With GGA-PBE, we obtain for fcc aluminum a density of states within about 0.2 eV of the Fermi level of 0.380 states/eV per atom and a mean Fermi velocity of 15.13 10⁵ m/s. Calculations on D022 VAl3 (I4/mmm) (+4.5% uniaxial strain along [110]) with GGA-PBE (remark: doubtful) yield a density of states within about 0.2 eV of the Fermi level of 0.222 states/eV per atom. Calculations on Mg3InC (Pm-3m, cubic) with GGA-PBE yield a density of states within about 0.2 eV of the Fermi level of 0.320 states/eV per atom. Calculations on the Nb3VC2N2(11-20) surface (P-6m2, hexagonal) (thickness t = 3.6 Å) with GGA-PBE yield a density of states within about 0.2 eV of the Fermi level of 0.920 states/eV per atom. Calculations on LaAuGe (P6_3mc, hexagonal) ((0001) in-plane biaxial strain of +1.5%) with GGA-PBEsol (remark: doubtful) yield a density of states within about 0.2 eV of the Fermi level of 0.109 states/eV per atom. Calculations on ReAl2 (P6_3/mmc, hexagonal) with GGA-PBEsol yield a density of states within about 0.2 eV of the Fermi level of 0.330 states/eV per atom, a shear modulus (Hill average) of 51.16 GPa, a Young's modulus (Hill average) of 136.6 GPa, an elastic constant C11 of 148.5 GPa, an elastic constant C12 of 118.9 GPa and an elastic constant C13 of 136.0 GPa. With r²SCAN, we obtain for HfWC (P3m1) a density of states within about 0.2 eV of the Fermi level of 0.241 states/eV per atom, a mean Fermi velocity of 2.392 10⁵ m/s, a shear modulus (Hill average) of 129.4 GPa, a Young's modulus (Hill average) of 331.0 GPa, an elastic constant C11 of 438.2 GPa and an elastic constant C12 of 163.7 GPa. With rev-vdW-DF2, we obtain for a 2D slab of titanium diselenide (bilayer, 180° twist, Se above subsurface Se) a density of states within about 0.2 eV of the Fermi level of 0.326 states/eV per atom. Calculations on ScNi2Ga (Fm-3m) with LDA yield a density of states within about 0.2 eV of the Fermi level of 0.571 states/eV per atom and a mean Fermi velocity of 4.856 10⁵ m/s. With r²SCAN, we obtain for α-titanium (P6_3/mmc, hexagonal) (at 12 GPa) a density of states within about 0.2 eV of the Fermi level of 0.829 states/eV per atom, a Drude plasma energy (mean over directions) of 4.239 eV, a Drude plasma energy (in the basal plane) of 4.163 eV, a Drude plasma energy (along c) of 4.388 eV, a resistivity times mean free path, ρλ (mean over directions) of 11.21 10⁻¹⁶ Ω m² and a resistivity times mean free path, ρλ (in the basal plane) of 12.32 10⁻¹⁶ Ω m². In experiments on Ti (P63/mmc) at ambient pressure, the plasma energy is 2.52 eV (Drude fit by eye to infrared optical constants). With GGA-PBEsol, we obtain for AgMgPdSn (F-43m, cubic) (keeping the LiMgPdSn lattice) a density of states within about 0.2 eV of the Fermi level of 0.244 states/eV per atom and a mean Fermi velocity of 11.33 10⁵ m/s. With LAK, we obtain for D022-TiGa3 (I4/mmm) (on the lattice of TiAl3) a density of states within about 0.2 eV of the Fermi level of 0.357 states/eV per atom and a mean Fermi velocity of 5.664 10⁵ m/s. With rev-vdW-DF2, we obtain for nickel monoboride (Cmcm, orthorhombic) ((001) in-plane biaxial strain of +1%) a density of states within about 0.2 eV of the Fermi level of 0.303 states/eV per atom, a mean Fermi velocity of 4.364 10⁵ m/s, an energy relative to the unstrained cell of 2.096 meV/atom and a mean in-plane stress, positive in tension of 4.243 GPa. Calculations on CaF2-type nickel disilicide (at 15 GPa) with LDA yield a density of states within about 0.2 eV of the Fermi level of 0.283 states/eV per atom and a mean Fermi velocity of 6.236 10⁵ m/s. Calculations on body-centered cubic tungsten ((001) in-plane biaxial strain of -3%) with LDA yield a density of states within about 0.2 eV of the Fermi level of 0.495 states/eV per atom, a mean Fermi velocity of 8.589 10⁵ m/s, a Drude plasma energy (mean over directions) of 8.489 eV, a Drude plasma energy (in the basal plane) of 8.577 eV, a Drude plasma energy (along c) of 8.309 eV and a resistivity times mean free path, ρλ (mean over directions) of 6.693 10⁻¹⁶ Ω m². When W (Im-3m) is measured, the product of resistivity and mean free path is 10.1 10⁻¹⁶ Ω m² (film, by Fuchs' model, Fuchs-Sondheimer fit of resistivity against thickness). When unstrained W (Im-3m) is measured, the plasma energy is 6.4 eV and the plasma energy is 6.41 eV (Drude fit by eye to infrared optical constants). Calculations on Pd3CoB4 (Pm, monoclinic) (keeping the Fe3CoB4 lattice) with GGA-PBEsol yield a density of states within about 0.2 eV of the Fermi level of 0.412 states/eV per atom.